Calculated properties

Crystal & Space group & System & Functional & Result & experiment \\
\hline
PdTe$_2$ & No. 164 & at 2 GPa & DFT-PBEsol & elastic constant C13 61.85 GPa; elastic constant C33 100.3 GPa; elastic constant C44 44.64 GPa; Poisson's ratio (Hill average) 0.313; longitudinal speed of sound in a polycrystal 3.896 km/s; transverse speed of sound in a polycrystal 2.034 km/s & - \\
ZnSiN$_2$ & No. 166 & - & DFT-PBEsol & elastic constant C13 103.4 GPa; elastic constant C33 502.9 GPa; elastic constant C44 65.16 GPa; Poisson's ratio (Hill average) 0.285; longitudinal speed of sound in a polycrystal 8.448 km/s; transverse speed of sound in a polycrystal 4.632 km/s & - \\
NiRuAl$_2$ & No. 123 & - & DFT-r2SCAN & elastic constant C13 121.8 GPa; elastic constant C33 350.6 GPa; elastic constant C44 119.7 GPa; Drude plasma energy (mean over directions) 5.015 eV; Drude plasma energy (in the basal plane) 5.212 eV; Drude plasma energy (along c) 4.596 eV & - \\
ordered Sc$_{0.5}$In$_{0.5}$N & No. 160 & - & DFT-PBEsol & elastic constant C13 90.28 GPa; elastic constant C33 228.2 GPa; elastic constant C44 35.11 GPa; Poisson's ratio (Hill average) 0.354; longitudinal speed of sound in a polycrystal 6.211 km/s; transverse speed of sound in a polycrystal 2.954 km/s & - \\
L10 PtZn & - & at 7.5 GPa & DFT-PBEsol & elastic constant C13 211.0 GPa; elastic constant C33 281.6 GPa; elastic constant C44 108.3 GPa; Poisson's ratio (Hill average) 0.343; longitudinal speed of sound in a polycrystal 4.715 km/s; transverse speed of sound in a polycrystal 2.303 km/s & - \\
wurtzite ZnS & No. 186 & - & DFT-PBEsol & elastic constant C13 46.74 GPa; elastic constant C33 148.0 GPa; elastic constant C44 28.34 GPa; Poisson's ratio (Hill average) 0.312; longitudinal speed of sound in a polycrystal 5.424 km/s; transverse speed of sound in a polycrystal 2.835 km/s & C13 = 50.9 GPa, C33 = 140 GPa (single crystal, ultrasonic), C44 = 28.6 GPa, Poisson's ratio = 0.31 (single crystal); ZnS (sphalerite, F-43m): longitudinal speed of sound = 5.36 km/s, transverse speed of sound = 2.56 km/s \\
ZrHfN2 & R-3m & - & DFT-PBEsol & elastic constant C13 195.2 GPa; elastic constant C33 436.6 GPa; elastic constant C44 210.3 GPa; Poisson's ratio (Hill average) 0.252; longitudinal speed of sound in a polycrystal 6.840 km/s; transverse speed of sound in a polycrystal 3.941 km/s & - \\
BeZnS2 & P-4m2 & -2.4% uniaxial strain along [001] & DFT-PBEsol & elastic constant C13 72.87 GPa; elastic constant C33 129.0 GPa; elastic constant C44 61.87 GPa; energy relative to the unstrained cell 2.705 meV/atom; uniaxial stress, positive in tension -1.974 GPa; Poisson's ratio (Hill average) 0.282 & - \\
hcp Sc & - & - & DFT-PBEsol & elastic constant C13 29.74 GPa; elastic constant C33 106.1 GPa; elastic constant C44 32.36 GPa; Drude plasma energy (mean over directions) 3.946 eV; Drude plasma energy (in the basal plane) 3.220 eV; Drude plasma energy (along c) 5.096 eV & C13 = 29.4 GPa (295 K, measured values compiled by Hearmon), C33 = 107 GPa (hexagonal, single crystal, 298 K), C44 = 27.5 GPa (single crystal, 300 K) \\
ordered MoAs$_{0.5}$P$_{0.5}$ & No. 187 & - & DFT-PBEsol & elastic constant C13 163.2 GPa; elastic constant C33 460.1 GPa; elastic constant C44 173.9 GPa; Drude plasma energy (mean over directions) 5.298 eV; Drude plasma energy (in the basal plane) 4.932 eV; Drude plasma energy (along c) 5.964 eV & - \\
ordered ZnS$_{0.5}$Te$_{0.5}$ & No. 115 & under biaxial strain of +2.4% in the (001) plane & DFT-PBEsol & elastic constant C13 46.29 GPa; elastic constant C33 71.90 GPa; elastic constant C44 36.43 GPa; energy relative to the unstrained cell 5.645 meV/atom; mean in-plane stress, positive in tension 1.767 GPa; Poisson's ratio (Hill average) 0.294 & - \\
NbRuRhAl & No. 99 & - & DFT-PBEsol & elastic constant C13 192.4 GPa; elastic constant C33 306.2 GPa; elastic constant C44 110.7 GPa; Drude plasma energy (mean over directions) 4.862 eV; Drude plasma energy (in the basal plane) 5.019 eV; Drude plasma energy (along c) 4.532 eV & - \\
ordered AlP$_{0.5}$As$_{0.5}$ & No. 122 & - & DFT-PBEsol & elastic constant C13 60.39 GPa; elastic constant C33 117.5 GPa; elastic constant C44 55.46 GPa; Poisson's ratio (Hill average) 0.273; Vickers hardness (empirical estimate) 6.419 GPa; longitudinal speed of sound in a polycrystal 6.663 km/s & - \\
RuIr & No. 187 & - & DFT-PBEsol & elastic constant C13 218.7 GPa; elastic constant C33 702.1 GPa; elastic constant C44 127.8 GPa; Poisson's ratio (Hill average) 0.291; longitudinal speed of sound in a polycrystal 5.873 km/s; transverse speed of sound in a polycrystal 3.186 km/s & - \\
HfNbC$_2$ & No. 123 & - & DFT-r2SCAN & elastic constant C13 115.4 GPa; elastic constant C33 621.3 GPa; elastic constant C44 193.3 GPa; Drude plasma energy (mean over directions) 6.217 eV; Drude plasma energy (in the basal plane) 5.970 eV; Drude plasma energy (along c) 6.684 eV & - \\
WAlC$_2$ & No. 156 & - & DFT-PBEsol & elastic constant C13 143.4 GPa; elastic constant C33 275.3 GPa; elastic constant C44 54.17 GPa; Drude plasma energy (mean over directions) 3.481 eV; Drude plasma energy (in the basal plane) 3.362 eV; Drude plasma energy (along c) 3.708 eV & - \\